Computed values

## L12 YIn₃
PET-OMat-S (machine-learned potential) results
min. optical phonon freq. at Γ (imag. as negative): 87.47 cm⁻¹

## B₃AsO₆ (space group C2, monoclinic)
r²SCAN results
incompressibility: 58 GPa

## strontium hydride bromide (SrHBr) (space group P4/nmm, tetragonal)
r²SCAN+rVV10 results
effective hole mass m_h* along the direction of largest mass: 1.82 m_e
separation ΔE between the top valence band and the next lower band at the hole band edge: 0.45 eV
smallest splitting between the lowest and next conduction bands near the conduction band minimum: 0.74 eV
minimum splitting between the top two valence bands near the VBM: 0.28 eV
mean effective mass m* of the heavier charge carrier: 0.92 m_e
mean effective mass ratio max(m_e*, m_h*)/min(m_e*, m_h*): 1.77

## bismuth tetratitanate (Bi₂Ti₄O₁₁) (space group C2/c, monoclinic)
HSE results
volume: 12.2 Å3/atom
experiment: volume 12.20 Å³/atom (diffraction)

## HfTiNb4Mn2P4 (space group Pm)
RPBE results
remark: doubtful: it includes the strain energy of another functional's geometry
E_f: -0.77 eV atom⁻¹

## Co₆ZnGa (space group Fm3̄m, cubic)
r²SCAN results
net spin moment: 1.30 Bohr magnetons per atom

## wurtzite cadmium(II) sulfide (space group P6₃mc, hexagonal)
Stillinger-Weber (force field) results
elastic stiffness coefficient c44: 39.02 GPa
ν_VRH: 0.222
polycrystalline longitudinal sound velocity: 4.915 km s⁻¹
polycrystalline transverse sound velocity: 2.939 km s⁻¹
elastic-constant Debye temperature T_D: 331.9 K
experiment: C44 15.04 GPa (wurtzite), Poisson's ratio 0.38 (hexagonal, polycrystal, 293 K), longitudinal speed of sound 4.25 km/s (single crystal, low temperature, resonant Brillouin scattering), transverse speed of sound 1.8 km/s (300 K), Debye temperature 215 K (hexagonal)

## NiCoS4 (space group P21/c), double counting: fixed, kelvin: 600
PBEsol+DMFT at 600 K with a fixed double counting results
relative DMFT spectral weight of the magnetic ions at the poorer gap edge (taken as 0 for no gap or a gap set by a wide band): 0.0 %

## 2H-LiNbS₂
GGA-PBEsol results
volume: 15.4 Å3/atom
experiment: volume 15.49 Å³/atom (diffraction)

## MoS2: monolayer MoS2 with 2 C and 1 O added, and 2 S removed, structure 5191a3
PBEsol results
E − E_initial: -0.77 eV

## chalcopyrite-type LiPN₂, P = 15 GPa
PBEsol+D3 results
hole conductivity effective mass (directional harmonic mean): 1.226 m_e

## B2 CaCd
GGA-PBEsol results
elastic stiffness coefficient c44: 32.73 GPa
ν_VRH: 0.253
polycrystalline longitudinal sound velocity: 3.695 km s⁻¹
polycrystalline transverse sound velocity: 2.123 km s⁻¹
elastic-constant Debye temperature T_D: 234.7 K

## KTmS2 (space group R-3m)
r²SCAN results
ρ: 4.52 g/cc
E_compound − E_competing phases: -213 meV/atom

## iridium(IV) sulfide (IrS₂) (space group P4₂/mnm, tetragonal)
GGA-PBEsol results
remark: without LO-TO splitting
highest phonon wavenumber at q = 0 (without LO–TO splitting): 487 cm⁻¹

## HfZr (space group P-6m2)
GGA-PBEsol results
electronic density of states near the Fermi level (within about 0.2 eV): 0.907 states/eV per atom
mean Fermi velocity ⟨v_F⟩: 3.042 10⁵ m/s

## MoAsF (space group R3m, rhombohedral), two-dimensional crystal, 2 layers thick
PET-MAD-S 1.6+D3(BJ) (machine-learned potential) results
cleavage energy E_cl: 0.57 J/m^2

## Sr₅CaSn₃ (space group Imm2, orthorhombic)
r²SCAN results
E_f: -0.73 eV atom⁻¹

## lead diiodide (PbI₂), two-dimensional crystal, parallel bilayer, I-on-I stacking
DFT-LDA results
bilayer E_bind per unit area: 0.063 J/m^2

## KNaLaNbO₅ (space group P4/nmm, tetragonal)
r²SCAN+rVV10 results
modulus of rigidity: 39 GPa
Young's modulus of elasticity: 100 GPa

## YCuOSe (space group R3̄m, rhombohedral)
r²SCAN+rVV10 results
volume: 16.6 Å3/atom

## Sr₇Ti₉P₄O₁₆ (space group P4/mmm, tetragonal)
r²SCAN results
net spin moment: 0.00 Bohr magnetons per atom

## body-centered cubic barium metal
GGA-PBEsol results
electronic density of states near the Fermi level (within about 0.4 eV): 1.401 states/eV per atom
arithmetic mean of the Voigt and Reuss shear moduli: 6.32 GPa
Hill-averaged Young's modulus: 15.43 GPa
elastic stiffness coefficient c11: 12.73 GPa
elastic stiffness coefficient c12: 7.50 GPa
elastic stiffness coefficient c44: 11.23 GPa
experiment: shear modulus 4.86 GPa (bcc, 298 K, annealed), Young's modulus 12.7 GPa (bcc), C11 12.6 GPa (single crystal), C12 8 GPa (single crystal), C44 9.5 GPa (single crystal)

## manganese(I) bromide (MnBr) (space group R3̄m, rhombohedral), transition: Néel
PBE force theorem results
θ_CW (magnetic force theorem): -439 K
spin-wave bandwidth (magnetic force theorem): 85 meV
magnon velocity from the magnetic force theorem: 23.6 km s⁻¹

## CuInGeSe₄ (space group I4̄, tetragonal)
DD-r²SCANH with spin-orbit coupling results
theoretical VBM–CBM gap: 1.54 eV
experiment: CuInGeSe4 (tetragonal): band gap 1.26 eV